Computed values

GGA-PBEsol predicts that tetragonal Nb2SiP (space group P4mm, No. 99) has a minimum optical phonon frequency ω_min at the Γ point (imaginary modes negative) of 116.5 1/cm, a basal-plane ρe-ph at room temperature of 20.97 μΩ-cm, a phonon-limited electrical resistivity ρc at room temperature of 70.48 μΩ-cm, an electron-phonon coupling constant λ of 0.480 and an electron MFP at room temperature of 5.490 nm.
PET-OMat-S (machine-learned potential) gives rhombohedral Pb4GeSe3Te2 (space group R3m, No. 160) a minimum optical phonon frequency ω_min at the Γ point (imaginary modes negative) of -66.66 1/cm.
PET-OMat-S (machine-learned potential) gives K3BiTe4 (space group I-43m) a minimum optical phonon frequency ω_min at the Γ point (imaginary modes negative) of 28.88 1/cm.
r²SCAN gives rhombohedral ordered Mg0.5Cd0.5O (space group R-3m, No. 166) a minimum optical phonon frequency ω_min at the Γ point (imaginary modes negative) of 161.7 1/cm, a κl,avg (300 K) of 8.931 W/m-K, a lattice thermal conductivity κ⊥ (normal to c) at room temperature of 9.148 W/m-K, a c-axis lattice thermal conductivity at room temperature of 8.498 W/m-K and a Tr(κL)/3 at room temperature with zero isotopic mass variance of 9.194 W/m-K.
r²SCAN predicts that tetragonal Hf2NbInC (space group P4/mmm, No. 123) has a minimum optical phonon frequency ω_min at the Γ point (imaginary modes negative) of 99.36 1/cm.
GGA-PBEsol gives tetragonal InScAl2Sb4 (space group I-4, No. 82) a minimum optical phonon frequency ω_min at the Γ point (imaginary modes negative) of 41.54 1/cm.
r²SCAN+D3(BJ) gives trigonal Sn3Se4Te2 (space group P-3m1, No. 164) a minimum optical phonon frequency ω_min at the Γ point (imaginary modes negative) of 17.01 1/cm.
r²SCAN predicts that Ba2NiZn (space group R3m) has a minimum optical phonon frequency ω_min at the Γ point (imaginary modes negative) of 35.55 1/cm.
WC gives cubic Na3TeF (space group Pm-3m, No. 221) a minimum optical phonon frequency ω_min at the Γ point (imaginary modes negative) of 102.2 1/cm.
GGA-PBEsol predicts that orthorhombic ordered Ga0.75Al0.25As0.25Sb0.75 (space group Pmm2, No. 25) (+2.4% biaxial strain in the (100) plane) has a minimum optical phonon frequency ω_min at the Γ point (imaginary modes negative) of 53.00 1/cm.
DFT-LDA predicts that chalcopyrite ZnGeSb2 (-1.5% biaxial strain in the (001) plane) has a minimum optical phonon frequency ω_min at the Γ point (imaginary modes negative) of 50.25 1/cm.
r²SCAN predicts that hexagonal ordered NbSe0.75S0.25 (space group P-6m2, No. 187) (at 15 GPa) has a minimum optical phonon frequency ω_min at the Γ point (imaginary modes negative) of 95.00 1/cm.
MACE-MPA-0 (machine-learned potential) gives tetragonal TiPtPd2 (space group P4/mmm, No. 123) a minimum optical phonon frequency ω_min at the Γ point (imaginary modes negative) of 127.9 1/cm.
EAM (force field) gives orthorhombic AgTaWMo (space group Cmm2, No. 35) a minimum optical phonon frequency ω_min at the Γ point (imaginary modes negative) of 52.57 1/cm.
r²SCAN predicts that Bi2O2Se (space group I4/mmm) (-1% uniaxial strain along [100]) has a minimum optical phonon frequency ω_min at the Γ point (imaginary modes negative) of 17.57 1/cm, a κl,avg (300 K) of 1.744 W/m-K, a lattice thermal conductivity κ⊥ (normal to c) at room temperature of 2.086 W/m-K, a c-axis lattice thermal conductivity at room temperature of 1.058 W/m-K and a Tr(κL)/3 at room temperature with zero isotopic mass variance of 1.749 W/m-K. Experiment gives unstrained Bi2O2Se (I4/mmm) a thermal conductivity of 1 W/(m K) (polycrystal, 295 K, measured total). Experiment gives unstrained Bi2O2Se (I4/mmm) a thermal conductivity of 1.74 W/(m K) (single crystal, in the basal plane, 300 K, frequency-domain thermoreflectance) and a thermal conductivity of 0.92 W/(m K) (single crystal, along c, 300 K, frequency-domain thermoreflectance).
SevenNet-l3i5 (machine-learned potential) gives Zr2Ni2Ga (space group Cmmm) a minimum optical phonon frequency ω_min at the Γ point (imaginary modes negative) of 68.58 1/cm.
HSE gives Sc3GeN (space group Pm-3m) a minimum optical phonon frequency ω_min at the Γ point (imaginary modes negative) of 138.0 1/cm.
GGA-PBEsol predicts that hcp Ru (space group P63/mmc) (-1.5% uniaxial strain along [0001]) has a minimum optical phonon frequency ω_min at the Γ point (imaginary modes negative) of 207.2 1/cm.
GFN1-xTB (tight binding) predicts that monoclinic ordered Ge0.25Si0.75 (space group P2/m, No. 10) has a minimum optical phonon frequency ω_min at the Γ point (imaginary modes negative) of 67.83 1/cm.
HSE predicts that hexagonal Zr4AuInN2 (space group P-6m2, No. 187) has a minimum optical phonon frequency ω_min at the Γ point (imaginary modes negative) of 62.43 1/cm.
HSE predicts that Zr3Sn (space group Cmcm) has a minimum optical phonon frequency ω_min at the Γ point (imaginary modes negative) of 94.86 1/cm.
r²SCAN gives tetragonal RbMg4P3 (space group P4/mmm, No. 123) a minimum optical phonon frequency ω_min at the Γ point (imaginary modes negative) of 39.95 1/cm, a κl,avg (300 K) of 2.936 W/m-K, a lattice thermal conductivity κ⊥ (normal to c) at room temperature of 4.008 W/m-K, a c-axis lattice thermal conductivity at room temperature of 0.792 W/m-K and a Tr(κL)/3 at room temperature with zero isotopic mass variance of 2.999 W/m-K.
r²SCAN gives monoclinic SrIn2I4 (space group C2/m, No. 12) (at 4 GPa) a minimum optical phonon frequency ω_min at the Γ point (imaginary modes negative) of 35.47 1/cm, a mean electronic dielectric constant ε∞ of 6.586 and an orientationally averaged refractive index in the long-wavelength limit of 2.566.
MACE-MPA-0 (machine-learned potential) predicts that trigonal In2Al4N3As3 (space group P3m1, No. 156) has a minimum optical phonon frequency ω_min at the Γ point (imaginary modes negative) of 43.72 1/cm.
r²SCAN gives orthorhombic Mg3Au2Cu (space group Cmmm, No. 65) a minimum optical phonon frequency ω_min at the Γ point (imaginary modes negative) of 38.45 1/cm.
GGA-PBEsol gives rhombohedral Al4BP5 (space group R3m, No. 160) a minimum optical phonon frequency ω_min at the Γ point (imaginary modes negative) of 70.21 1/cm.
HSE predicts that orthorhombic CoPt3Si8 (space group Cmmm, No. 65) has a minimum optical phonon frequency ω_min at the Γ point (imaginary modes negative) of 60.74 1/cm.
SevenNet-l3i5+D3(BJ) (machine-learned potential) predicts that BiTeF (space group P63mc) has a minimum optical phonon frequency ω_min at the Γ point (imaginary modes negative) of 10.82 1/cm.
SG4 gives Hf2ZrInC (space group P4/mmm) a minimum optical phonon frequency ω_min at the Γ point (imaginary modes negative) of 124.4 1/cm.
GGA-PBEsol predicts that chalcopyrite AgGaS2 (space group I-42d, No. 122) has a minimum optical phonon frequency ω_min at the Γ point (imaginary modes negative) of 34.96 1/cm.
MACE-MPA-0 (machine-learned potential) predicts that Cr8N (space group Fm-3m) has a minimum optical phonon frequency ω_min at the Γ point (imaginary modes negative) of 65.12 1/cm.
HISS+SOC predicts that trigonal KCdSbCl6 (space group P312, No. 149) (-2% biaxial strain in the (0001) plane) has a minimum optical phonon frequency ω_min at the Γ point (imaginary modes negative) of 23.80 1/cm.